Calculated properties

manganese germanide Mn2Ge in P63/mmc, AFM, alternating (11-20) planes | LDA | total magnetic moment per atom 0.00 μB/atom
Ag2HgSiTeSe3 in Cm, n-type carriers | HSE06 with spin–orbit coupling | maximum S²σ/τ at 300 K 2.7 ×10¹⁰ W/(m K² s) | maximum S²σ/τ at 600 K 10 ×10¹⁰ W/(m K² s) | maximum S²σ/τ at 900 K 22 ×10¹⁰ W/(m K² s)
Rb2TlBr3 in Immm, (001) surface, 21.5 Å film | HSE06 | surface energy 0.19 J/m²
intermetallic Y6Ru5Au in Immm | r2SCAN | calculated energy band gap 0.00 eV
CsTlSiS3 in P-1 | r2SCAN+rVV10 | CBM effective mass 1.20 m_e
SiGe(110) [F-43m]/ZrMo2O8(001) [C2/c] heterostructure | r2SCAN+rVV10 with HSE06 band edges | valence band offset ΔE_v (positive if lower in ZrMo2O8) 2.98 eV | conduction band offset ΔE_c (positive if lower in ZrMo2O8) -0.339 eV
ZrNbC in P-3m1 | AM05 | calculated energy band gap 0.00 eV
indium selenide InSe3 in P1, bromine at the selenium position, Wyckoff 1a (0.56, 0.9, 0.86), at the chemical potential limit that most favors the defect | r2SCAN+rVV10 with HSE06 band edges | defect formation energy at mid-gap 1.19 eV
Cu3AsS4 in I-42m | r2SCANh | calculated smallest direct gap 0.91 eV | density 4.52 g/cm³ | E_hull (compound itself excluded from the hull) -4 meV/atom [experiment: band gap = 1.2 eV, density = 4.38 g/cm³ (tetragonal, natural mineral, minor Sb)]
C13H15CuN3O6S in P-1 | r2SCAN+rVV10 | size of the S NMR quadrupolar coupling C_Q 2.05 MHz | position of the highest-frequency peak in the sulfur NQR spectrum 1.13 MHz
rubidium calcium beryllium sulfide Rb2CaBe2S4 in C2/m | r2SCAN | V/N 22.8 Å3/atom
cesium rubidium zinc bromide CsRbZnBr4 in P21/m | r2SCAN | r2SCAN band gap without spin-orbit coupling 4.40 eV